Simulation summary

crystal; space group; system; method; result; experiment
K₂CdGeSe₄; I-42m; -; DFT-HSE06; "lattice constant a 8.124 Å; lattice constant c 6.869 Å; density 4.242 g/cm³; mean distance to the nearest neighbour 2.671 Å; shortest distance between two atoms 2.379 Å"; -
Th₃N₄; R-3m; N-site P (3-fold site), P doping level: 25%; DFT-HSE06; "lattice constant a 3.962 Å; lattice constant c 29.28 Å; mean distance from the doped site to its 3 nearest neighbours 2.918 Å; change in volume per atom 12.85 %"; -
Ba₆BiB₃S₁₂; P2₁/c; -; MS2; "lattice constant a 12.975 Å; lattice constant b 21.187 Å; lattice constant c 8.428 Å; cell angle β 101.79 degrees"; -
Pd₈Ni₃Pt; P1; -1.6% [100] uniaxial strain; DFT-PBEsol; "lattice constant a 5.131 Å; lattice constant b 5.409 Å; lattice constant c 6.932 Å; density 12.34 g/cm³; mean distance to the nearest neighbour 2.591 Å; shortest distance from Pt to its first shell of neighbours 2.563 Å"; -
delta′-NbN; -; -; DFT-r2SCAN; "lattice constant a 2.969 Å; lattice constant c 5.584 Å; density 8.329 g/cm³; mean distance to the nearest neighbour 2.211 Å; shortest distance from N to its first shell of neighbours 2.211 Å; longest distance from N to its first shell of neighbours 2.211 Å"; "a = 2.968, c = 5.535 Å (δ', anti-NiAs type, nominal formula, NbNx); NbN (phase not stated): density 8.4 g/cm³ (298 K)"
Pd(IO₃)₂; Pbca; -; HSEsol; "lattice constant a 5.753 Å; lattice constant b 6.015 Å; lattice constant c 15.017 Å"; a = 5.839, b = 6.037, c = 15.071 Å (293 K, diffraction, on the paper's own axes)
paraelectric thiourea (CH₄N₂S); -; under 2 GPa; HSE06+D3; "lattice constant a 6.996 Å; lattice constant b 8.194 Å; lattice constant c 5.295 Å; density 1.665 g/cm³; mean distance to the nearest neighbour 1.138 Å; shortest distance from C to its first shell of neighbours 1.326 Å"; CH4N2S (Pnma): a = 7.657, b = 8.588, c = 5.485 Å (diffraction, on the paper's own axes)
Ag2CO3; P21/m; -; DFT-r2SCAN; "lattice constant a 3.174 Å; lattice constant b 9.658 Å; lattice constant c 4.907 Å; density 6.100 g/cm³; mean distance to the nearest neighbour 1.599 Å; β of the conventional cell 93.64 °"; a = 4.852, b = 9.553, c = 3.255 Å (diffraction structure refinement, on the paper's own axes), density 6077 kg/m³ (298 K)